## Sc₂AgAu₂ (No. 127)
r²SCAN results
ΔHf: -0.67 eV per atom

## ditantalum silicide (No. 62)
r²SCAN results
ΔHf: -0.58 eV per atom
experimental value: Ta2Si (tetragonal, I4/mcm): formation enthalpy -0.4339 eV/atom

## Sc₃Cu₂Sn₃ (No. 189)
HSE results
remark: doubtful: it includes the strain energy of another functional's geometry
ΔHf: -0.50 eV per atom

## Zr₃O₂ (No. 166)
r²SCAN+rVV10 results
ΔHf: -2.17 eV per atom

## Ba₂OsAs₂ (No. 139)
LDA results
remark: doubtful: it includes the strain energy of another functional's geometry
ΔHf: -0.27 eV per atom

## TiMnTe₄ (No. 12)
HSE results
remark: doubtful: it includes the strain energy of another functional's geometry
ΔHf: -0.56 eV per atom

## Ag8SnSe6 (Pmn21)
OFR2 results
ΔHf: -0.16 eV per atom
experimental value: formation enthalpy -320.4 kJ/mol (EMF with Ag4RbI5 solid electrolyte)

## W₃V₂C₅ (No. 187)
GGA-PBEsol results
ΔHf: -0.21 eV per atom